Formula & Space group & System & Functional & Result & measured \\
\hline
CaMg2Bi2 & P-3m1 & - & GGA-PBEsol & lowest zone-centre optic mode frequency (negative when imaginary) 57.57 cm^-1; coefficient of linear expansion at 300 K averaged over the three principal axes 15.53 ×10⁻⁶ K⁻¹; linear thermal expansivity normal to the c-axis at 300 K 13.61 ×10⁻⁶ K⁻¹; linear thermal expansion coefficient parallel to the c axis at 300 K 19.37 ×10⁻⁶ K⁻¹; Grüneisen parameter at 300 K 1.317; constant-pressure heat capacity (Cp) at 300 K 121.60 J/(mol K) & - \\
KAuF4 & I4/mcm & - & GGA-PBEsol & lowest zone-centre optic mode frequency (negative when imaginary) 49.94 cm^-1; coefficient of linear expansion at 300 K averaged over the three principal axes 35.94 ×10⁻⁶ K⁻¹; Grüneisen parameter at 300 K 1.235; constant-pressure heat capacity (Cp) at 300 K 134.28 J/(mol K); S_298.15 192.48 J/(mol K) & - \\
L12 LaTl3 & Pm-3m & - & GGA-PBEsol & lowest zone-centre optic mode frequency (negative when imaginary) 58.28 cm^-1; coefficient of linear expansion at 300 K averaged over the three principal axes 18.94 ×10⁻⁶ K⁻¹; Grüneisen parameter at 300 K 2.044; constant-pressure heat capacity (Cp) at 300 K 103.80 J/(mol K); S_298.15 217.12 J/(mol K) & - \\
Ni3Pb & Pm-3m & - & GGA-PBEsol & lowest zone-centre optic mode frequency (negative when imaginary) 112.7 cm^-1; coefficient of linear expansion at 300 K averaged over the three principal axes 13.81 ×10⁻⁶ K⁻¹; Grüneisen parameter at 300 K 2.301; constant-pressure heat capacity (Cp) at 300 K 99.20 J/(mol K); S_298.15 140.36 J/(mol K) & - \\
argutite (GeO2) & - & under 12 GPa & PET-OMAD-S (machine-learned potential) & lowest zone-centre optic mode frequency (negative when imaginary) 90.26 cm^-1; coefficient of linear expansion at 300 K averaged over the three principal axes 3.882 ×10⁻⁶ K⁻¹; linear thermal expansivity normal to the c-axis at 300 K 5.164 ×10⁻⁶ K⁻¹; linear thermal expansion coefficient parallel to the c axis at 300 K 1.317 ×10⁻⁶ K⁻¹; Grüneisen parameter at 300 K 1.052; constant-pressure heat capacity (Cp) at 300 K 50.40 J/(mol K) & GeO2 (rutile, P42/mnm) at ambient pressure: linear thermal expansion coefficient = 6.1 10⁻⁶/K (in the basal plane, 298 K), linear thermal expansion coefficient = 1.7 10⁻⁶/K (along c, 298 K), Grüneisen parameter = 1.166 (293 K, thermal, from Hill average bulk modulus, ultrasonic pulse); GeO2 (tetragonal, P42/mnm) at ambient pressure: linear thermal expansion coefficient = 4.51 10⁻⁶/K (300 K, directional average), heat capacity = 50.166 J/(mol K) (298 K) \\
Ti3BPb & Pm-3m & - & GGA-PBEsol & lowest zone-centre optic mode frequency (negative when imaginary) 134.4 cm^-1; coefficient of linear expansion at 300 K averaged over the three principal axes 8.188 ×10⁻⁶ K⁻¹; Grüneisen parameter at 300 K 1.450; constant-pressure heat capacity (Cp) at 300 K 109.10 J/(mol K); S_298.15 138.85 J/(mol K) & - \\
rutile MgF2 & P42/mnm & - & GGA-PBEsol & lowest zone-centre optic mode frequency (negative when imaginary) 83.37 cm^-1; coefficient of linear expansion at 300 K averaged over the three principal axes 9.696 ×10⁻⁶ K⁻¹; linear thermal expansivity normal to the c-axis at 300 K 7.859 ×10⁻⁶ K⁻¹; linear thermal expansion coefficient parallel to the c axis at 300 K 13.37 ×10⁻⁶ K⁻¹; Grüneisen parameter at 300 K 0.952; constant-pressure heat capacity (Cp) at 300 K 61.26 J/(mol K) & linear thermal expansion coefficient = 10.41 10⁻⁶/K (polycrystal, hot-pressed), linear thermal expansion coefficient = 9 10⁻⁶/K (in the basal plane, 300 K), linear thermal expansion coefficient = 13.6 10⁻⁶/K (tetragonal, single crystal, along c), Grüneisen parameter = 1.211 (rutile, 293 K, using Hill average bulk modulus, pulse ultrasonic), heat capacity = 61.6 J/(mol K) (298 K) \\
CdZnS2 & P3m1 & - & GGA-PBEsol & lowest zone-centre optic mode frequency (negative when imaginary) 51.36 cm^-1; coefficient of linear expansion at 300 K averaged over the three principal axes 5.198 ×10⁻⁶ K⁻¹; linear thermal expansivity normal to the c-axis at 300 K 6.370 ×10⁻⁶ K⁻¹; linear thermal expansion coefficient parallel to the c axis at 300 K 2.852 ×10⁻⁶ K⁻¹; Grüneisen parameter at 300 K 0.602; constant-pressure heat capacity (Cp) at 300 K 91.80 J/(mol K) & - \\
ScYAlN3 & P3m1 & - & PET-OMAD-S (machine-learned potential) & lowest zone-centre optic mode frequency (negative when imaginary) 142.0 cm^-1; coefficient of linear expansion at 300 K averaged over the three principal axes 9.068 ×10⁻⁶ K⁻¹; linear thermal expansivity normal to the c-axis at 300 K 10.10 ×10⁻⁶ K⁻¹; linear thermal expansion coefficient parallel to the c axis at 300 K 6.997 ×10⁻⁶ K⁻¹; Grüneisen parameter at 300 K 1.875; constant-pressure heat capacity (Cp) at 300 K 116.82 J/(mol K) & - \\
AlB2-type TiB2 & P6/mmm & - & PET-OMAD-S (machine-learned potential) & lowest zone-centre optic mode frequency (negative when imaginary) 503.1 cm^-1; coefficient of linear expansion at 300 K averaged over the three principal axes 5.743 ×10⁻⁶ K⁻¹; linear thermal expansivity normal to the c-axis at 300 K 2.286 ×10⁻⁶ K⁻¹; linear thermal expansion coefficient parallel to the c axis at 300 K 12.66 ×10⁻⁶ K⁻¹; Grüneisen parameter at 300 K 1.415; constant-pressure heat capacity (Cp) at 300 K 44.46 J/(mol K) & linear thermal expansion coefficient = 8 10⁻⁶/K, linear thermal expansion coefficient = 6.63 10⁻⁶/K (polycrystal, in the basal plane, 298 to 1023 K, high-temperature X-ray diffraction), linear thermal expansion coefficient = 8.6 10⁻⁶/K (hexagonal, along c, 298 to 1273 K), heat capacity = 10.58 cal/(mol K) (298 K) \\
alpha′-Ag3In & Pm-3m & under 7.5 GPa & PET-OMAD-S (machine-learned potential) & lowest zone-centre optic mode frequency (negative when imaginary) 112.8 cm^-1; coefficient of linear expansion at 300 K averaged over the three principal axes 14.98 ×10⁻⁶ K⁻¹; Grüneisen parameter at 300 K 2.577; constant-pressure heat capacity (Cp) at 300 K 100.28 J/(mol K); S_298.15 165.08 J/(mol K) & Ag3In (alloy, P63/mmc) at ambient pressure: linear thermal expansion coefficient = 18.63 10⁻⁶/K (343 to 523 K, thermomechanical analysis) \\
AuInO2 & P6_3/mmc & - & GGA-PBEsol & lowest zone-centre optic mode frequency (negative when imaginary) 35.70 cm^-1; coefficient of linear expansion at 300 K averaged over the three principal axes 6.281 ×10⁻⁶ K⁻¹; linear thermal expansivity normal to the c-axis at 300 K 7.007 ×10⁻⁶ K⁻¹; linear thermal expansion coefficient parallel to the c axis at 300 K 4.829 ×10⁻⁶ K⁻¹; Grüneisen parameter at 300 K 1.022; constant-pressure heat capacity (Cp) at 300 K 82.64 J/(mol K) & - \\
GaInN2 & P-4m2 & - & GGA-PBEsol & lowest zone-centre optic mode frequency (negative when imaginary) 146.0 cm^-1; coefficient of linear expansion at 300 K averaged over the three principal axes 4.052 ×10⁻⁶ K⁻¹; Grüneisen parameter at 300 K 0.817; constant-pressure heat capacity (Cp) at 300 K 75.52 J/(mol K); S_298.15 79.24 J/(mol K) & - \\
SrMg2Sb2 & P-3m1 & - & PET-OMAD-S (machine-learned potential) & lowest zone-centre optic mode frequency (negative when imaginary) 75.05 cm^-1; coefficient of linear expansion at 300 K averaged over the three principal axes 16.81 ×10⁻⁶ K⁻¹; linear thermal expansivity normal to the c-axis at 300 K 9.170 ×10⁻⁶ K⁻¹; linear thermal expansion coefficient parallel to the c axis at 300 K 32.09 ×10⁻⁶ K⁻¹; Grüneisen parameter at 300 K 1.430; constant-pressure heat capacity (Cp) at 300 K 121.60 J/(mol K) & - \\
LiAlSi & F-43m & - & GGA-PBEsol & lowest zone-centre optic mode frequency (negative when imaginary) 348.1 cm^-1; coefficient of linear expansion at 300 K averaged over the three principal axes 11.58 ×10⁻⁶ K⁻¹; Grüneisen parameter at 300 K 1.125; constant-pressure heat capacity (Cp) at 300 K 63.78 J/(mol K); S_298.15 60.72 J/(mol K) & - \\
InScN2 & P-4m2 & - & PET-OMAD-S (machine-learned potential) & lowest zone-centre optic mode frequency (negative when imaginary) 154.8 cm^-1; coefficient of linear expansion at 300 K averaged over the three principal axes 3.112 ×10⁻⁶ K⁻¹; Grüneisen parameter at 300 K 0.591; constant-pressure heat capacity (Cp) at 300 K 77.12 J/(mol K); S_298.15 81.36 J/(mol K) & - \\